| Formula | Space group | System | experiment | Method | Remark | Result |
|---|---|---|---|---|---|---|
| film of InGaP2 (100) [zincblende (110)] on SiGe (110) | - | - | - | r2SCAN+rVV10 | - | interfacial work of separation 2.54 J/m2; smallest cross-interface atomic separation 2.26 Å; interface dipole -0.0457 eV |
| cubic barium zirconate | Pm-3m, no. 221 | - | - | DFT-r2SCAN | - | first-neighbor distance r(Zr–O) 2.10 Å; first-neighbor distance r(Ba–O) 2.97 Å |
| GdTbAg2S4 | Cmm2, no. 35 | - | - | r2SCAN shifted to the HSE06 gap | - | refractive index n (λ → ∞) 2.59; optical permittivity ε_opt 6.70; RI at 589 nm 2.80; long-wavelength Δn 0.092; Δn at 589 nm 0.097; absorption threshold for vertical transitions at α = 1 μm⁻¹ 2.75 eV |
| Zr4CN3 | R-3m, no. 166 | - | - | DFT-r2SCAN | - | CIELAB lightness L* 85; color coordinate a* 6; CIELAB b* 56; C* value in CIELAB color space 57 |
| NpCl3 | P63/m | - | - | r2SCAN+U | - | mean Np Bader volume 19.8 Å^3; mean Cl Bader volume 26.8 Å^3 |
| CuGe2P3 | Cc, no. 9 | positive charge carriers (holes) | - | r2SCAN + spin-orbit coupling | The undoped crystal's own electrons and holes change the coefficient by 10 μV/K or more up to 10¹⁸ per cm³ at 300 K, up to 10¹⁹ at 600 K and up to 10²⁰ at 900 K, and the second set's often at heavier doping and lower temperature too. Those values, of which some even have their sign reversed, hang on the gap, and on giving electrons and holes the same relaxation time. r2SCAN usually makes a gap too narrow. HSE06 gives these bands a gap of 0.64 eV | S (300 K, doping 1e+18 cm⁻³) 371 μV/K; S (300 K, doping 1e+19 cm⁻³) 228 μV/K; S (300 K, doping 1e+20 cm⁻³) 98 μV/K; S (300 K, doping 1e+21 cm⁻³) 32 μV/K |
| KEuO2 | P63/mmc, no. 194 | - | - | DFT-HSE06 | - | calculated VBM–CBM gap 3.3 eV |
| Rh5InAl4 | P4/mmm, no. 123 | - | - | DFT-r2SCAN | - | g(E_F) 0.26 per eV per atom |
| Ca4LaIn5 | P4/mmm, no. 123 | - | - | DFT-r2SCAN | - | reflectance at 450 nm 59 %; reflectance at 550 nm 61 %; reflectance at 633 nm 64 %; reflectance at 650 nm 64 % |
| PtTe2 | P-3m1 | - | - | G0W0@r2SCAN | - | excited-electron lifetime at 2 eV from one-shot GW 5.2 fs; hot-electron inelastic mean free path at 2 eV calculated with G0W0 3.4 nm; hot-electron inelastic mean free path at 5 eV calculated with G0W0 2.4 nm; G0W0 quasiparticle lifetime of holes 2 eV below the Fermi level 10.5 fs; hole IMFP at 2 eV (G0W0) 6.8 nm |
| 1T-TiSeS | P3m1, no. 156 | - | - | r2SCAN+rVV10 | - | ρλ along the worst axis 520 ×10⁻¹⁶ Ω m² |
| Sb3Y–a-HfO2 interface | - | - | - | r2SCAN with HSE06 band edges | a learned potential made the glass; doubtful | p-type Schottky barrier height 3.98 eV |
| AuGaO2 | R-3m, no. 166 | positive charge carriers (holes) | - | r2SCAN + spin-orbit coupling | The undoped crystal's own electrons and holes change the coefficient by 10 μV/K or more up to 10¹⁸ per cm³ at 300 K, up to 10²⁰ at 600 K and up to 10²⁰ at 900 K, and the second set's often at heavier doping and lower temperature too. Those values hang on the gap, and on giving electrons and holes the same relaxation time. r2SCAN usually makes a gap too narrow. HSE06 gives these bands a gap of 0.94 eV | S (300 K, doping 1e+18 cm⁻³) 365 μV/K; S (300 K, doping 1e+19 cm⁻³) 373 μV/K; S (300 K, doping 1e+20 cm⁻³) 192 μV/K; S (300 K, doping 1e+21 cm⁻³) 69 μV/K |
| AgCuPtO4 | C2/m | at 600 K | - | DFT-r2SCAN | - | lattice contribution to the thermal conductivity parallel to a 2.2 W/(m·K); lattice thermal conductivity along the b axis 4.4 W/(m·K); c-axis lattice thermal conductivity 2.0 W/(m·K) |
| LiAgV2O4F4 | P2/c, no. 13 | - | - | DFT-r2SCAN | - | EFG V_zz (Li) 0.036 ×10²¹ V/m²; asymmetry parameter η of the Li EFG tensor 0.37; magnitude of e²qQ/h at the Li site 0.035 MHz; maximum lithium nuclear quadrupole resonance (NQR) frequency 0.018 MHz; EFG V_zz (Ag) -3.82 ×10²¹ V/m²; asymmetry parameter η of the Ag EFG tensor 0.24 |
| TlCaTiBr6 | C2/c, no. 15 | - | - | r2SCAN+U+rVV10 | - | density of states effective mass for electrons 2.5 m₀; conduction band effective density of states N_c at 300 K 1e+20 cm⁻³; gap to the next-higher conduction band in the same spin channel 0.00 eV; absolute energy difference between the majority- and minority-spin conduction band edges 0.65 eV; effective mass of a hole (m*_h) 4.7 m₀; density of states effective mass of holes 4.0 m₀ |
| CdInSbTe | R3m | - | - | r2SCAN + spin-orbit coupling | The undoped crystal's own electrons and holes change the coefficient by 10 μV/K or more up to 10¹⁸ per cm³ at 600 K and up to 10¹⁹ at 900 K, and the second set's often at heavier doping and lower temperature too. Those values, of which some even have their sign reversed, hang on the gap, and on giving electrons and holes the same relaxation time. r2SCAN usually makes a gap too narrow. HSE06 gives these bands a gap of 0.55 eV | undoped Seebeck coefficient at 300 K -381 μV/K; undoped Seebeck coefficient at 600 K -214 μV/K; undoped Seebeck coefficient at 900 K -151 μV/K |
| wurtzite beryllium oxide | - | (H(i)–F(O)) defect complex | - | DFT-HSE06 | - | μ_spin(q = +2) 0 μ_B; μ_spin(q = 0) 0 μ_B; μ_spin(q = -2) 0 μ_B |
| Bi2Se2S | Pnma, no. 62 | point defect V(Bi), Wyckoff position 4c at (0.01, 0.25, 0.17) | - | r2SCAN+rVV10 with HSE06 band edges | - | ε(+/3+) − E_v 0.42 eV; E_c − ε(+/3+) 1.11 eV; ε(3-/+) − E_v 0.74 eV; E_c − ε(3-/+) 0.79 eV |
| Sn5S6Se4 | Cm, no. 8 | point defect P(Se) (site 3 of 4), 1 out of 8 | - | DFT (LDA) | doubtful | total spin magnetic moment of the cell 0.000 μ_B; highest spin moment of any atom 0.000 μ_B |
| Gd3MgO | Pm-3m, no. 221 | - | - | DFT-r2SCAN | metallic, and in good metals electrons carry most of the heat | bulk modulus divided by modulus of rigidity 1.68; longitudinal elastic wave velocity (v_l) 4.06 km/s; transverse sound velocity 2.34 km/s; average acoustic velocity 2.60 km/s; Debye characteristic temperature 270 K; κ_ph,min 0.59 W/(m·K) |
| LaBi3 | Cmcm, no. 63 | - | - | r2SCAN+rVV10 | - | volume 32 Å³/atom |
| FeIr7 | Fm-3m, no. 225 | - | - | DFT-r2SCAN | - | E_form -0.1 eV/atom |
| CrB-type NdGa | - | - | - | DFT-r2SCAN | - | bare conduction-electron plasma energy E_p 2.97 eV; smallest principal Drude plasma energy ħω_p 2.63 eV; lowest plasmon energy 12.86 eV; solar absorptivity of the opaque material 52 %; fraction of daylight transmitted by a 10-nm-thick film 34 %; hyperbolic spectral bandwidth Δ(ħω) 0.00 eV |
| MgHgS2 | P3m1, no. 156 | - | - | DFT-HSE06 | - | volume 24 Å³/atom |
| IrGe | P63/mmc, no. 194 | - | IrGe (Pnma): volume 15.37 Å³/atom (diffraction) | DFT-r2SCAN | - | volume 16 Å³/atom |
| Gd2O2Te | I4/mmm | temperature: 300 | - | DFT-r2SCAN | - | 4-phonon to total scattering rate ratio for heat-carrying modes (phonon BTE, r2SCAN, 300 K) 10.2 %; mean free path above which phonons carry half of the heat at 300 K (Boltzmann transport, r²SCAN) 6.4 nm |
| Sr2ZnP2 | Cmc21, no. 36 | point defect O(P), 4a position with (x, y, z) = (0, 0.44, 0.8) | - | DFT-HSE06 | - | ε(0/+) − E_v 1.37 eV; E_c − ε(0/+) 0.18 eV; ε(-/0) − E_v 1.40 eV; E_c − ε(-/0) 0.15 eV |
| Na4Ni(P2O7)F2 | Imma, no. 74 | - | - | r2SCAN+U | has imaginary modes | softest phonon mode frequency (negative if unstable) -86 cm^-1; maximum phonon frequency 1216 cm^-1; highest longitudinal-optic mode frequency at the Brillouin zone centre 1213 cm^-1 |
| La2Pd3GeSi4 | P-4m2, no. 115 | - | - | DFT-r2SCAN | - | first-neighbor distance r(Pd–Si) 2.44 Å; first-neighbor distance r(Ge–Si) 2.55 Å; first-neighbor distance r(La–Si) 3.26 Å |
| C9H7NS2 | P21/c, no. 14 | - | - | r2SCAN+rVV10 shifted to the HSE06 gap | - | refractive index at 589 nm for light polarized at 47° to a 1.66; refractive index n along [010] at λ = 589 nm 2.20; n(589 nm) at 30° from c 2.21 |
| wurtsalt ZnZrN2 | P3m1 | Co on Zr's site | - | r2SCAN with HSE06 band edges | - | emission bandwidth at 300 K for electron capture by a center of charge -1 0.46 eV |